At the DFT-r2SCAN level, the (100) surface of Sr5Ta5O17 (Pnnm) (ending in half a plane of O over Sr5Ta5O5) shows an azimuthally averaged tensile surface stress of 3.4 N/m.
According to DFT-r2SCAN, trigonal PdNa₂C₂ (P3̄m1, trigonal) (at T = 300 K) has a median v_g of heat-carrying phonons of 4.7 km s⁻¹.
At the DFT (LDA) level, a Zr-for-Nb substitution in tetragonal NbSc₂Si₂ (P4/mbm, tetragonal) (site fraction 1/6) (remark: doubtful: it includes the strain energy of another functional's geometry) shows a substitutional energy of -0.16 eV.
According to DFT-r2SCAN, monoclinic Be₃Hg₂SnSe₆ (C2, monoclinic) has a crystallographic density D_x of 5.269 g/cc, an average nearest-neighbor distance of 2.280 Å, an a of 6.007 Å, a b-axis length of 15.60 Å, a c lattice constant of 7.041 Å and a conventional unit cell angle β of 102.8 deg.
At the DFT-r2SCAN level, UMn4P2 (P42/mnm) shows a 6d-projected electron count per U site in the occupied bands of 3.0, a 5f-projected electron count per U site in the occupied bands of 3.1, a mean energy of the filled uranium 5f states measured from the Fermi level of -0.60 eV, a 3d-projected electron count per Mn site in the occupied bands of 5.7, a mean energy of the filled manganese 3d states measured from the Fermi level of -3.03 eV and a 3p-projected electron count per P site in the occupied bands of 3.9.
At the r²SCAN shifted to the HSE06 gap level, orthorhombic Ga₂Y₄O₉ (Pbcn, orthorhombic) shows a refractive index for 589 nm light polarised parallel to the a-axis of 1.87, a refractive index n along [010] at λ = 589 nm of 1.91 and a refractive index along the c axis at 589 nm of 1.91.
According to DFT-PBEsol, orthorhombic KCN (Pmmn, orthorhombic) has an a of 4.156 Å, a b-axis length of 6.074 Å, a c lattice constant of 5.276 Å, a crystallographic density D_x of 1.624 g/cc and an average nearest-neighbor distance of 1.730 Å. When it is measured, a = 4.187 Å (45 K, time-of-flight neutron powder diffraction, on the paper's own axes). When KCN (cubic, Fm-3m) is measured, the density is 1.52 g/cm³ (298 K).
At the r²SCAN+U level, kusachiite (CuBi₂O₄) shows a shear modulus of elasticity of 28 GPa and a modulus of elasticity of 72 GPa.
According to DFT-r2SCAN, orthorhombic ZnRhLa (Pnma, orthorhombic) has an avg. Bader vol. (La) of 21.5 Å³, an avg. Bader vol. (Rh) of 23.6 Å³ and an avg. Bader vol. (Zn) of 16.7 Å³.
According to PBEsol+SOC, cubic Co (Fm3̄m, cubic) (uniaxially strained by -2% along [001]) has an average DOS within approximately ±0.2 eV of the Fermi level of 1.159 states/eV per atom, a largest single-site spin moment (m_max) of 1.625 Bohr magnetons and a maximum on-site orbital magnetic moment (absolute value) of 0.067 Bohr magnetons. Measurements on Co (cubic close-packed (fcc), nanocrystalline, Fm-3m) find an ordered moment of 1.8 μB (film, 21.6 nm, for Co, 300 K, SQUID magnetometry).
According to DFT-r2SCAN, LiInTh2N4 (Cmmm) has an average volume per atom of 15.2 Å^3/atom.
According to r²SCAN+rVV10 and r²SCAN, BaBS3 (P1) (remark: signs depend on the cell's orientation) has a piezoelectric tensor component e31 of -0.03 C/m2, a piezoelectric tensor component e32 of 0.11 C/m2, a piezoelectric tensor component e33 of -0.05 C/m2, a piezoelectric tensor component e34 of 0.01 C/m2, a piezoelectric tensor component e35 of 0.04 C/m2 and a piezoelectric tensor component e36 of -0.07 C/m2.
At the DFT-r2SCAN level, monoclinic In₃GaP₃Bi (Cm, monoclinic) shows an optical reflectivity at a wavelength of 589 nm of 37.71 %, an index of refraction at 589 nm of 3.884, an optical constant k at λ = 589 nm of 1.044, an index of refraction at 193 nm of 1.130 and an optical constant k at λ = 193 nm of 2.377.
According to DFT-PBEsol, tetragonal TaFeSr₂O₆ (P4/mmm, tetragonal) (+3% biaxial strain parallel to (001)) has an average DOS within approximately ±0.2 eV of the Fermi level of 0.299 states/eV per atom, a spin polarization around the Fermi energy of -40.05 %, a largest single-site spin moment (m_max) of 3.061 Bohr magnetons, an E_strained − E_unstrained of 22.69 meV/atom and an average in-plane stress (σ_xx + σ_yy)/2 (tensile > 0) of 9.600 GPa.
According to DFT-r2SCAN, tetragonal ordered Zr₀.₅Ti₀.₅Zn (P4/mmm, tetragonal) has a bulk modulus B_0 of 119 GPa.
According to DFT-r2SCAN, tetragonal CuPd₆Nb (P4/mmm, tetragonal) has an imaginary dielectric function ε_2 (interband only) at 3 eV of 20 and an imaginary dielectric function ε_2 (interband only) at 5 eV of 5.6.
At the DFT-r2SCAN level, orthorhombic CdZr₃O (Cmcm, orthorhombic) (spin-orbit: if heavy) shows an Allen-Dynes logarithmic average frequency ω_ln (r2SCAN, any SOC correction included) of 16.9 meV, a r2SCAN London penetration depth λ_L in the clean limit, including any SOC correction of 73 nm, a coherence length ξ of the defect-free superconductor from r2SCAN, with any correction for spin-orbit interaction of 842 nm and a r2SCAN λ⟨ω²⟩ with spin-orbit correction where applied of 209 meV².
At the DFT-r2SCAN level, monoclinic CdPbSSe (C2/m, monoclinic) shows a formation energy per atom of -0.68 eV/atom.
At the r²SCAN+U+rVV10 level, triclinic C₁₂H₁₈MnO₁₄S₂ (P1̄, triclinic) shows a shear modulus of elasticity of 9.4 GPa, a modulus of elasticity of 24.5 GPa, a Poisson's ratio σ of 0.31, a crystallographic density D_x of 1.86 g/cc, an incompressibility K of 15.9 GPa and a universal elastic anisotropy index of 5.7.
At the DD-RSH-CAM level, a Ta interstitial in triclinic Ta₂Bi₄O₁₁ (P1̄, triclinic) shows a (+5/+3) defect level above the top of the valence band of 3.06 eV, a (+5/+3) defect level below the bottom of the conduction band of 1.61 eV, a (+3/+1) defect level above the top of the valence band of 3.64 eV and a (+3/+1) defect level below the bottom of the conduction band of 1.03 eV.
At the DFT-r2SCAN level, tetragonal AuRhCa₄ (P4/mmm, tetragonal) shows a reflection dip wavelength λ_dip of 480 nm and a reflectance at the dip of 49 %.
At the r²SCAN+rVV10 level, merenskyite (PdTe₂) shows a Drude plasma energy ħΩ_p of 5.54 eV, a Fermi velocity v_F (rms) of 7.84 ×10⁵ m/s, a product of resistivity and mean free path of 13.7 ×10⁻¹⁶ Ω m², a smallest intraband plasma frequency of 5.17 eV, a largest principal value of ω_p of 5.71 eV and a best-axis ρλ of 13.0 ×10⁻¹⁶ Ω m². Experimentally, PdTe2 (P-3m1) has a plasma energy of 4.5 eV (in the basal plane, 10 K, infrared reflectivity).
At the DFT-r2SCAN level, Hf3PN (Cmcm) shows a formation energy per atom of -1.47 eV/atom.
According to DFT-HSE06, orthorhombic ScBiSn₂Se₅ (Cmc2₁, orthorhombic) has a theoretical energy band gap of 0.00 eV.
At the DFT-r2SCAN level, monoclinic Mn₂Th₂Si₂C (C2/m, monoclinic) shows a DOS at E_F with SOC of 0.59 per eV per atom.
At the DFT-r2SCAN level, orthorhombic Pd₅V (Cmmm, orthorhombic) shows a largest local moment of 1.59 Bohr magnetons, a J_s of 0.00 T, an absolute spin polarisation at the Fermi level of 0.00 % and an energy advantage of parallel spin alignment over the best alternative arrangement of -15 meV per magnetic atom.
At the DFT-r2SCAN level, NaAlO2 (Pna21) shows an rms atomic displacement of sodium per Cartesian direction at 298 K of 0.109 Å, an rms atomic displacement of aluminum per Cartesian direction at 298 K of 0.071 Å and an rms atomic displacement of oxygen per Cartesian direction at 298 K of 0.090 Å.
According to DFT-r2SCAN, monoclinic Bi₂HgInSb₂ (Pm, monoclinic) has a lowest Γ-point phonon frequency excluding acoustic modes (imaginary reported as negative) of 31.93 cm-1.
According to HSE06+SOC, holes in triclinic YPSe₃S (P1̄, triclinic) has an absolute Seebeck coefficient S(T = 600 K) at doping level N = 1e+18 cm⁻³ of 681 μV K⁻¹, an absolute Seebeck coefficient S(T = 600 K) at doping level N = 1e+19 cm⁻³ of 483 μV K⁻¹, an absolute Seebeck coefficient S(T = 600 K) at doping level N = 1e+20 cm⁻³ of 289 μV K⁻¹ and an absolute Seebeck coefficient S(T = 600 K) at doping level N = 1e+21 cm⁻³ of 122 μV K⁻¹.
According to DFT-r2SCAN, rhombohedral Zr₇Ba₂O₁₆ (R3̄, rhombohedral) has a bulk modulus B_0 of 187 GPa.
According to r²SCAN+rVV10, monoclinic RhTeCl (C2/m, monoclinic) has a square root of the a-axis mean-square displacement of Cl at 298 K of 0.115 Å, an rms vibrational amplitude of Cl in the b direction at 298 K of 0.103 Å and a root mean square atomic displacement (Cl, ∥ c, 298 K) of 0.101 Å.
At the DFT-r2SCAN level, Sr6Pd5O15 (C2) shows an avg. Bader vol. (Sr) of 16.7 Å³, an avg. Bader vol. (Pd) of 12.1 Å³ and an avg. Bader vol. (O) of 13.3 Å³.